Computed values

W2Ru3Ni [Cm], -2.4% biaxial strain in the (100) plane / DFT (PBEsol) / volume per atom 13.5 Å3/atom
Nb2PtTe6 [C2/m] / r²SCAN+rVV10 / volume per atom 27.3 Å3/atom
C19H24N4O3 [P1] / r²SCAN+rVV10 / volume per atom 8.7 Å3/atom
Y5Ga2Sn [I4/mcm] / DFT (r2SCAN) / volume per atom 26.7 Å3/atom
KLaNi4P4 [P4/nmm] / DFT (r2SCAN) / volume per atom 17.3 Å3/atom
C2H12F6N2Si (methylammonium hexafluorosilicate) [Pnnm] / r²SCAN+rVV10 / volume per atom 8.6 Å3/atom
La3Ir2Pd2Ge4 [Immm] / DFT (r2SCAN) / volume per atom 20.9 Å3/atom
hexagonal ZrO [P-62m] / DFT-LDA / volume per atom 12.4 Å3/atom [expt.: ZrO (Fm-3m): volume = 12.33 Å³/atom (diffraction)]
Sr4CoIr3O12 [P-1] / r²SCAN+U / volume per atom 12.3 Å3/atom
Mg8PtBi2 [C2/m] / DFT (r2SCAN) / volume per atom 24.4 Å3/atom
Sr2Ca2Sn3PbTe8 [C2/m] / DFT (PBEsol) / volume per atom 33.0 Å3/atom
C26H38Ge2N4 [P-1] / r²SCAN+rVV10 / volume per atom 9.1 Å3/atom
Ca3SiO [Pnma] / DFT (PBEsol) / volume per atom 20.3 Å3/atom [expt.: volume = 20.98 Å³/atom (diffraction)]
YS2 (yttrium disulfide) [P21/c] / DFT (r2SCAN) / volume per atom 20.2 Å3/atom
Ta2NbC3 [P-3m1] / DFT (PBEsol) / volume per atom 11.0 Å3/atom
KPu2Br8 [P-1] / r²SCAN+rVV10 / volume per atom 34.9 Å3/atom
Pt4Cu3Zn [I4/mmm] / DFT (r2SCAN) / volume per atom 13.6 Å3/atom
C4H8MgN2O8S [P-1] / r²SCAN+rVV10 / volume per atom 10.1 Å3/atom
InAl3P4 [I4/mmm] / PET-MAD-S 1.6 (machine-learned potential) / volume per atom 17.3 Å3/atom
Cs2P2SO5 [Imm2] / PET-OMat-S (machine-learned potential) / volume per atom 25.5 Å3/atom
C14H12BrClN2O4 [P21] / r²SCAN+rVV10 / volume per atom 10.7 Å3/atom
La3ScSb4 [P2/c] / r²SCAN+rVV10 / volume per atom 32.4 Å3/atom
Sr2Pt3AuSi4 [P-4m2] / DFT (r2SCAN) / volume per atom 18.7 Å3/atom
SrCa3Au4P4 [C2/m] / PET-OMat-S (machine-learned potential) / volume per atom 21.8 Å3/atom
Pt3ZnB [R-3m] / DFT (r2SCAN) / volume per atom 14.2 Å3/atom
PbTiGeO5 [C2/c], at 8 GPa / PET-OMAD-S (machine-learned potential) / volume per atom 12.1 Å3/atom
rutile-type tungsten dioxide / DFT (PBEsol) / volume per atom 11.0 Å3/atom [expt.: WO2 (P21/c): volume = 11.09 Å³/atom (diffraction)]
C4H18N2O9P2 [P-1] / r²SCAN+rVV10 / volume per atom 8.2 Å3/atom [expt.: volume = 8.70 Å³/atom (diffraction)]
MgAgZn2 [Pmmn] / DFT (r2SCAN) / volume per atom 16.0 Å3/atom
B0.938Fe0.062As [F-43m], random alloy / DFT (r2SCAN) / volume per atom 14.0 Å3/atom
Y3SnTe2 [C2/c] / r²SCAN+rVV10 / volume per atom 29.4 Å3/atom
Sr3CoNb2O9 [C2/m] / r²SCAN+U / volume per atom 12.9 Å3/atom